Simulation summary

Compound  Space group  Case  Theory  Result  experiment
monoclinic PbRh2O4  P21/m, #11  temperature: 300  Boltzmann equation in r2SCAN  mean lattice thermal conductivity at 300 K by the Boltzmann equation in r2SCAN 13.21 W/(m K); lattice thermal conductivity in r2SCAN at 300 K in the worst direction 2.80 W/(m K); ratio of the lattice thermal conductivity in r2SCAN at 300 K in the best direction to that in the worst 6.8; mean width of the phonons, as a share of their frequency, in r2SCAN at 300 K 1.1 %; share of the lattice thermal conductivity that is tunnelling between modes at 300 K by the Boltzmann equation in r2SCAN 3.06 %  -
orthorhombic scandium oxybromide  Pmmn, #59  temperature: 300  Boltzmann equation in r2SCAN+rVV10  mean lattice thermal conductivity at 300 K by the Boltzmann equation in r2SCAN 5.71 W/(m K); lattice thermal conductivity in its worst direction at 300 K by the Boltzmann equation in r2SCAN 0.59 W/(m K); ratio of the lattice thermal conductivity in r2SCAN with dispersion forces at 300 K in the best direction to that in the worst 14.9; mean width of the phonons, as a share of their frequency, in r2SCAN with dispersion forces at 300 K 2.7 %; share of the lattice thermal conductivity that is tunnelling between modes at 300 K by the Boltzmann equation in r2SCAN 3.00 %  -
tetragonal CuAu2TaTe4  P-42m, #111  temperature: 300  Boltzmann equation in r2SCAN  mean lattice thermal conductivity at 300 K by the Boltzmann equation in r2SCAN 2.21 W/(m K); lattice thermal conductivity in its worst direction at 300 K by the Boltzmann equation in r2SCAN 2.15 W/(m K); ratio of the best direction's lattice thermal conductivity to the worst's at 300 K by the Boltzmann equation in r2SCAN 1.08; mean width of the phonons, as a share of their frequency, at 300 K by the Boltzmann equation in r2SCAN 2.75 %; share of the lattice thermal conductivity that is tunnelling between modes at 300 K by the Boltzmann equation in r2SCAN 1.60 %  -
orthorhombic LiInSb4  Pnma, #62  temperature: 300  Boltzmann equation in r2SCAN  mean lattice thermal conductivity at 300 K by the Boltzmann equation in r2SCAN 0.96 W/(m K); lattice thermal conductivity in its worst direction at 300 K by the Boltzmann equation in r2SCAN 0.38 W/(m K); ratio of the best direction's lattice thermal conductivity to the worst's at 300 K by the Boltzmann equation in r2SCAN 5.16; mean width of the phonons, as a share of their frequency, at 300 K by the Boltzmann equation in r2SCAN 4.48 %; share of the lattice thermal conductivity that is tunnelling between modes at 300 K by the Boltzmann equation in r2SCAN 9.95 %  -
cubic K4Ga4Ge12Si7  P-43n, #218  temperature: 300  Boltzmann equation in r2SCAN  mean lattice thermal conductivity at 300 K by the Boltzmann equation in r2SCAN 5.59 W/(m K); lattice thermal conductivity in its worst direction at 300 K by the Boltzmann equation in r2SCAN 5.59 W/(m K); ratio of the best direction's lattice thermal conductivity to the worst's at 300 K by the Boltzmann equation in r2SCAN 1.00; mean width of the phonons, as a share of their frequency, in r2SCAN at 300 K 0.7 %; share of the lattice thermal conductivity that is tunnelling between modes at 300 K by the Boltzmann equation in r2SCAN 4.26 %  -
triclinic Ga3Al5O12  P1, #1  temperature: 300  Boltzmann equation in r2SCAN  mean lattice thermal conductivity at 300 K by the Boltzmann equation in r2SCAN 20.66 W/(m K); lattice thermal conductivity in r2SCAN at 300 K in the worst direction 17.1 W/(m K); ratio of the best direction's lattice thermal conductivity to the worst's at 300 K by the Boltzmann equation in r2SCAN 1.45; mean width of the phonons, as a share of their frequency, at 300 K by the Boltzmann equation in r2SCAN 0.88 %; share of the lattice thermal conductivity that is tunnelling between modes at 300 K by the Boltzmann equation in r2SCAN 2.50 %  -
tetragonal MgZnS2  P-4m2, #115  temperature: 300, grain: 20  Boltzmann equation in r2SCAN+rVV10  mean lattice thermal conductivity at 300 K by the Boltzmann equation in r2SCAN 17.96 W/(m K); lattice thermal conductivity in its worst direction at 300 K by the Boltzmann equation in r2SCAN 15.44 W/(m K); ratio of the best direction's lattice thermal conductivity to the worst's at 300 K by the Boltzmann equation in r2SCAN 1.24; mean width of the phonons, as a share of their frequency, at 300 K by the Boltzmann equation in r2SCAN 1.01 %; share of the lattice thermal conductivity that is tunnelling between modes at 300 K by the Boltzmann equation in r2SCAN 0.54 %; mean lattice thermal conductivity in r2SCAN with dispersion forces at 300 K in grains of 20 nm 4.6 W/(m K)  -
zincblende germanium carbide  -  temperature: 300, grain: 20  Boltzmann equation in r2SCAN  mean lattice thermal conductivity at 300 K by the Boltzmann equation in r2SCAN 286.72 W/(m K); lattice thermal conductivity in its worst direction at 300 K by the Boltzmann equation in r2SCAN 286.72 W/(m K); ratio of the best direction's lattice thermal conductivity to the worst's at 300 K by the Boltzmann equation in r2SCAN 1.00; mean width of the phonons, as a share of their frequency, at 300 K by the Boltzmann equation in r2SCAN 0.10 %; share of the lattice thermal conductivity that is tunnelling between modes at 300 K by the Boltzmann equation in r2SCAN 1.00 %; mean lattice thermal conductivity in r2SCAN at 300 K in grains of 20 nm 23.7 W/(m K)  -
cubic tin(IV) selenide  Fd-3m, #227  temperature: 300  Boltzmann equation in r2SCAN  mean lattice thermal conductivity at 300 K by the Boltzmann equation in r2SCAN 3.68 W/(m K); lattice thermal conductivity in its worst direction at 300 K by the Boltzmann equation in r2SCAN 3.68 W/(m K); ratio of the best direction's lattice thermal conductivity to the worst's at 300 K by the Boltzmann equation in r2SCAN 1.00; mean width of the phonons, as a share of their frequency, at 300 K by the Boltzmann equation in r2SCAN 1.70 %; share of the lattice thermal conductivity that is tunnelling between modes at 300 K by the Boltzmann equation in r2SCAN 6.00 %  SnSe2 (P-3m1): thermal conductivity = 6.9 W/(m K) (single crystal, in the basal plane, 300 K, laser flash)